Task: estimate the r2SCAN result for fluorite-type Ga2Au.
Answer: electronic density of states near the Fermi level (within about 0.2 eV) 0.292 states/eV per atom, average Fermi velocity 11.58 10⁵ m/s, ħω_p (directional average) 7.709 eV and ⟨ρλ⟩ (orientational average) 10.56 10⁻¹⁶ Ω m²

Q: What does PBE give for hexagonal Co3Hf3GeSi2 (P-6) (in the unit cell of Ti3Co3GeSi2)?
A: The electronic density of states near the Fermi level (within about 0.2 eV) is 0.578 states/eV per atom.

Q: What does revPBE give for trigonal Al2SnC2 (P-3m1)?
A: The electronic density of states near the Fermi level (within about 0.2 eV) is 0.243 states/eV per atom.

Task: estimate the PBEsol result for D022 VAl3 (I4/mmm) (remark: doubtful).
Answer: electronic density of states near the Fermi level (within about 0.2 eV) 0.206 states/eV per atom

Q: What does LDA give for trigonal MoTiN (P3m1)?
A: The electronic density of states near the Fermi level (within about 0.2 eV) is 0.403 states/eV per atom and the average Fermi velocity is 4.930 10⁵ m/s.

Q: What does PBE give for trigonal Cu2CaSb2 (P-3m1)?
A: The electronic density of states near the Fermi level (within about 0.2 eV) is 0.389 states/eV per atom.

Q: What does r2SCAN give for HfWCN (P3m1)?
A: The electronic density of states near the Fermi level (within about 0.2 eV) is 0.372 states/eV per atom, the average Fermi velocity is 3.618 10⁵ m/s, the ħω_p (directional average) is 3.650 eV, the Drude plasma frequency for light polarized in the basal plane is 4.383 eV, the unscreened plasma frequency along c is 1.242 eV and the ⟨ρλ⟩ (orientational average) is 15.53 10⁻¹⁶ Ω m².

Task: estimate the r2SCAN result for hcp cadmium (P63/mmc).
Answer: electronic density of states near the Fermi level (within about 0.2 eV) 0.216 states/eV per atom, average Fermi velocity 14.01 10⁵ m/s, ħω_p (directional average) 7.858 eV, Drude plasma frequency for light polarized in the basal plane 7.550 eV, unscreened plasma frequency along c 8.441 eV and ⟨ρλ⟩ (orientational average) 12.64 10⁻¹⁶ Ω m²

Q: What does r2SCAN+D3(BJ) give for a freestanding sheet of monoclinic SnNbS3Se (Cm) (1 monolayer)?
A: The electronic density of states near the Fermi level (within about 0.2 eV) is 0.176 states/eV per atom.

Task: estimate the PBE result for cubic CdAg (Pm-3m).
Answer: electronic density of states near the Fermi level (within about 0.2 eV) 0.249 states/eV per atom, average Fermi velocity 14.63 10⁵ m/s, ħω_p (directional average) 9.250 eV and ⟨ρλ⟩ (orientational average) 8.865 10⁻¹⁶ Ω m²

Q: What does r2SCAN give for hexagonal AuLaGe (P63mc) (remark: doubtful)?
A: The electronic density of states near the Fermi level (within about 0.2 eV) is 0.195 states/eV per atom.

Task: estimate the PBEsol result for Ti3AlC (Pm-3m).
Answer: electronic density of states near the Fermi level (within about 0.2 eV) 0.581 states/eV per atom, G_VRH 108.4 GPa, Hill-averaged Young's modulus 266.2 GPa, C11 346.3 GPa, C12 70.99 GPa and C44 92.39 GPa
Measurements on it find a shear modulus of 83.4 GPa (powder) and a Young's modulus of 208.9 GPa (powder).

Q: What does LDA give for rhombohedral HfTaC2 (R-3m)?
A: The electronic density of states near the Fermi level (within about 0.2 eV) is 0.272 states/eV per atom and the average Fermi velocity is 7.522 10⁵ m/s.

Q: What does r2SCAN+rVV10 give for a freestanding sheet of iron(II) bromide (FeBr2) (180°-twisted bilayer, Br-on-Br stacking)?
A: The electronic density of states near the Fermi level (within about 0.2 eV) is 0.835 states/eV per atom, the spin polarisation of the electronic states near the Fermi level is -100 %, the maximum site-projected spin moment is 3.579 μB and the bilayer binding energy is 0.137 J m-2.

Task: estimate the rev-vdW-DF2 result for RuAl (P63/mmc).
Answer: electronic density of states near the Fermi level (within about 0.2 eV) 0.700 states/eV per atom and average Fermi velocity 4.438 10⁵ m/s

Task: estimate the PBEsol result for rhombohedral Zr5C2N3 (R-3m) (under biaxial strain of +2.4% in the (0001) plane).
Answer: electronic density of states near the Fermi level (within about 0.2 eV) 0.249 states/eV per atom, energy relative to the unstrained structure 21.76 meV per atom and avg. in-plane stress (+ = tension) 11.62 GPa

Q: What does LDA give for LaNi2P2 (I4/mmm)?
A: The electronic density of states near the Fermi level (within about 0.2 eV) is 0.354 states/eV per atom.

Task: estimate the LDA (VWN) result for AlB2-type yttrium diboride (P6/mmm).
Answer: electronic density of states near the Fermi level (within about 0.2 eV) 0.332 states/eV per atom and average Fermi velocity 5.936 10⁵ m/s

Q: What does PBEsol give for CsCl-type AgSc (at 10 gigapascals)?
A: The electronic density of states near the Fermi level (within about 0.2 eV) is 0.812 states/eV per atom, the average Fermi velocity is 4.580 10⁵ m/s, the ħω_p (directional average) is 5.335 eV and the ⟨ρλ⟩ (orientational average) is 9.157 10⁻¹⁶ Ω m².

Task: estimate the PBE result for rhombohedral Mg3S2 (R32).
Answer: electronic density of states near the Fermi level (within about 0.2 eV) 0.410 states/eV per atom

Task: estimate the PBE result for cubic Al6La (Pm-3m) (remark: doubtful: the average over energy may be far from the value at the Fermi level itself, and can even change the other way).
Answer: electronic density of states near the Fermi level (within about 0.2 eV) 0.864 states/eV per atom

Task: estimate the PBE result for cubic AuLi3 (Fm-3m).
Answer: electronic density of states near the Fermi level (within about 0.2 eV) 0.332 states/eV per atom and average Fermi velocity 7.233 10⁵ m/s

Task: estimate the BLYP result for the (001) surface of BaPtAs (P213) (10.1 Å film).
Answer: electronic density of states near the Fermi level (within about 0.2 eV) 0.422 states/eV per atom

Q: What does WC give for tetragonal Cu2CoMo (P4mm)?
A: The electronic density of states near the Fermi level (within about 0.2 eV) is 0.722 states/eV per atom and the average Fermi velocity is 3.209 10⁵ m/s.